With r2SCAN+rVV10, we obtain for TaI4 [C2/m] an energy of formation of -0.52 eV/atom.
Calculations on mobile electrons in Sr3CaS4 [Cmmm] with HSE06 with spin–orbit coupling yield a Seebeck coefficient at 900 K (doping 1e+18 per cm³) of -639 μV/K, a Seebeck coefficient at 900 K (doping 1e+19 per cm³) of -441 μV/K, a Seebeck coefficient at 900 K (doping 1e+20 per cm³) of -248 μV/K and a Seebeck coefficient at 900 K (doping 1e+21 per cm³) of -92 μV/K.
Calculations on C2ZnN2Se2 [C2/m] (at p = 0.5 GPa) with HSE06+BSE yield a binding energy of the lowest direct exciton of 0.748 eV.
Calculations on TlEuBr3 [Cmcm] with r2SCAN+rVV10 yield a field gradient Vzz (Tl) of 4.09 ×10²¹ V/m², a field gradient's asymmetry (Tl) of 0.32, a field gradient Vzz (Eu) of 3.48 ×10²¹ V/m², a field gradient's asymmetry (Eu) of 0.02, a quadrupole coupling size (Eu) of 76.1 MHz and a highest NQR line (Eu) of 22.8 MHz.
With r2SCAN with HSE06 band edges, we obtain for a C substitutional on N in Al17O21N3 [P1] (Wyckoff site 1a, (x, y, z) = (0.48, 0.24, 0.51), atomic chemical potentials minimizing the defect formation energy) a formation energy with Fermi level at valence band top (charge 0) of 2.30 eV and a formation energy with Fermi level at valence band top (charge -1) of 5.38 eV.
With LDA, we obtain for BeTe [P42/mnm] an energy of formation of -0.28 eV/atom.
Calculations on an Al substitutional in diamond (C) with HSE06 yield a transition level above valence band (+1/0) of 0.21 eV, a transition level below conduction band (+1/0) of 5.09 eV, a transition level above valence band (0/-1) of 0.98 eV and a transition level below conduction band (0/-1) of 4.32 eV.
With r2SCAN, we obtain for YbCoH4 [Cmcm] a sizes of spin moments (with spin-orbit coupling, Yb) of 0.25 μB, a sizes of spin moments (with spin-orbit coupling, Co) of 1.07 μB and a net spin moment (with spin-orbit coupling) of 1.11 μB per formula unit.
With r2SCAN, we obtain for SrNbO3 [Pnma] an interband ε2 (0.5 eV) of 1.2, an interband ε2 (0.75 eV) of 0.36, an interband ε2 (1 eV) of 0.20, an interband ε2 (1.25 eV) of 0.16, an interband ε2 (1.5 eV) of 0.13 and an interband ε2 (2 eV) of 0.10.
Calculations on V4LiCuC2 [P-6m2] with PET-MAD-S 1.6 (machine-learned potential) yield a lowest optical phonon at the zone centre (negative if imaginary) of 45.64 cm⁻¹.
Calculations on Sb2O5 [C2/c] with r2SCAN+rVV10 yield a density of 6.73 g/cm³, an energy above competing phases of -137 meV/atom and a cohesive energy of 4.33 eV/atom. When it is measured, the density is 6.7 g/cm³ and the cohesive energy is 4.2 eV per atom.
With HSE06 with spin–orbit coupling, we obtain for mobile electrons in Bi2Se2S [Immm] a Seebeck coefficient at 300 K (doping 1e+18 per cm³) of -215 μV/K, a Seebeck coefficient at 300 K (doping 1e+19 per cm³) of -108 μV/K and a Seebeck coefficient at 300 K (doping 1e+20 per cm³) of -60 μV/K.
Calculations on Cu2O(AsO4) [Pc] with r2SCAN yield a volume of 12.3 Å³/atom. Measurements on Cu2O(AsO4) (Pnnm) find a volume of 13.06 Å³/atom (diffraction).
With r2SCAN, we obtain for CaHfNbIr2 [I-4m2] a field gradient Vzz (Ca) of 1.70 ×10²¹ V/m², a field gradient's asymmetry (Ca) of 0.00, a quadrupole coupling size (Ca) of 1.67 MHz, a highest NQR line (Ca) of 0.359 MHz and a field gradient's asymmetry (Hf) of 0.00.
Calculations on CsUTe6 [Pnma] with r2SCAN+rVV10 yield a volume of 36.9 Å³/atom.
Calculations on an O interstitial in La4Al2O9 [P21/c] with HSE06 (remark: further charges may be stable) yield a transition level above valence band (0/-2) of 2.61 eV and a transition level below conduction band (0/-2) of 3.11 eV.